Simulation summary

[DFT (r2SCAN)] Sr₂Cu₄ZnGe₃ (P4̄m2, #115): Sr 4d partial density of states at the Fermi level per eV per Sr atom = 0.59, Cu 3d partial density of states at the Fermi level per eV per Cu atom = 0.14, Zn 3d partial density of states at the Fermi level per eV per Zn atom = 0.008, Ge 4s partial density of states at the Fermi level per eV per Ge atom = 0.043, Ge 4p partial density of states at the Fermi level per eV per Ge atom = 0.53
[DFT (r2SCAN)] CaAl3 (P63/mmc), (10-12) surface: electron work function = 3.29 eV
[DFT (r2SCAN)] Sr3Ge2B6O16 (P-1): rms displacement of Sr along the a axis at 298 K = 0.089 Å, √⟨u_b²⟩ of Sr at 298 K = 0.082 Å, rms thermal displacement of Sr atoms parallel to c at 298 K = 0.083 Å, rms displacement of Ge along the a axis at 298 K = 0.062 Å, √⟨u_b²⟩ of Ge at 298 K = 0.074 Å, rms thermal displacement of Ge atoms parallel to c at 298 K = 0.061 Å
[r2SCAN+rVV10] BaDy₂S₄ (Pnma, #62), T = 600 K: third-order force as a percentage of the second-order force for classical thermal displacements = 25, percentage share of four-phonon interactions in the scattering of heat-conducting phonons = 8, coherences' conductivity κC as a percentage of total lattice thermal conductivity = 12
[MACE-MPA-0 (machine-learned potential)] LiAgO₂ (Pmna, #53): volume = 12.3 Å3/atom
[hybrid DFT (HSE06)] GaSb₃Se₆ (Cmc2₁, #36): calculated minimum direct band gap = 1.53 eV, calculated Eg (with SOC) = 1.36 eV, calculated minimum direct band gap with spin-orbit coupling = 1.46 eV
[PBEsol+SOC] Ti3PtCo2 (P4/mmm): net spin moment = 0.16 μB/atom
[DFT (r2SCAN)] KAcO₂ (R3̄m, #166): distance to the convex hull = 0.0 meV atom⁻¹, cohesive energy = 5.29 eV per atom, density = 6.14 g/cm^3, spin-orbit-corrected formation energy per atom = -2.774 eV per atom
[DFT (r2SCAN)] TiTa₂Nb (Fm3̄m, #225): λ_dip (reflectance) = 530 nm, dip reflectance = 42 %
[r2SCAN+rVV10] Nb₂WSe₂S₄ (Cm, #8) (remark: metallic, and in good metals electrons carry most of the heat): B/G = 1.71, speed of longitudinal sound waves = 3.93 km/s, speed of sound (transverse waves) = 2.25 km/s, mean sound speed = 2.50 km/s, ΘD = 274 K, minimum lattice thermal conductivity = 0.64 W m⁻¹ K⁻¹
[r2SCAN with HSE06 band edges] epitaxial Nd₂O₃/Si(111) interface (remark: this method failed its lab check; 4f levels left out): band offset VBM(Si) − VBM(Nd₂O₃) = 2.09 eV, internal photoemission barrier = 3.10 eV
[hybrid DFT (HSE06)] amorphous La2Hf2O7, H on O's site, mean over sites (remark: this method failed its lab check; a learned potential made the glass; the carrier often lies away from the defect): (1+/0) CTL above the VBM = 4.48 eV, (1+/0) CTL below the CBM = 0.85 eV, (0/1−) CTL above the VBM = 4.38 eV, (0/1−) CTL below the CBM = 0.95 eV, (1+/1−) CTL above the VBM = 4.43 eV, (1+/1−) CTL below the CBM = 0.90 eV
[N12] Zr3GeO8 (I-42m), +1.2% shear strain between [001] and [110]: energy difference ΔE with respect to the unstrained lattice = 0.118 meV atom⁻¹, shear stress σs = 0.315 GPa
[DFT-PBEsol] NbTiWSi6 (P2): intrinsic resistivity at 300 K = 32.6 μΩ·cm
[r2SCAN+U] CaSmFeO₄(100) slab (Aem2, #39) (remark: may be polar): specific surface energy = 2.13 J/m^2
[DFT-PBEsol] nickel orthosilicate spinel: volume = 9.2 Å3/atom; vs experiment: volume = 9.30 Å³/atom (293 K, diffraction)
[DFT (r2SCAN)] Ni₆Al₅Sn (Cmmm, #65): calculated band gap = 0.00 eV
[DFT (r2SCAN)] Ca₄₆Sc₃Al₁₇ (P1, #1): maximum local magnetic moment = 0.94 Bohr magnetons, ferromagnetic stabilization energy relative to the lowest competing magnetic order = -10.3 meV per magnetic atom
[DFT (r2SCAN)] Sr2RhAg2 (C2/m): reflectivity at 450 nm = 48 %, reflectivity at 550 nm = 49 %, reflectivity at 633 nm = 50 %, reflectivity at 650 nm = 50 %
[DFT-PBEsol] NbWCu2Rh2 (Imm2): volume = 13.9 Å3/atom
[DFT (r2SCAN)] MnRuSi2 (P4/mmm): saturation magnetisation μ_0M_s = 0.14 T, spin polarization at EF = -54 %
[PET-OMat-S (machine-learned potential)] ordered ZnS₀.₂₅Se₀.₅Te₀.₂₅ (C222, #21): formation energy from the elements = -0.66 eV per atom
[r2SCAN+rVV10] C14H18Br2I2N2 (P-1): elastic stiffness constant C45 = -4.1 GPa, elastic stiffness constant C46 = 2.5 GPa, elastic stiffness constant C56 = -2.3 GPa
[DFT (r2SCAN)] yttrium heptatantalate (YTa₇O₁₉) (P6̄c2, #188): specific heat (300 K) = 0.306 J/g·K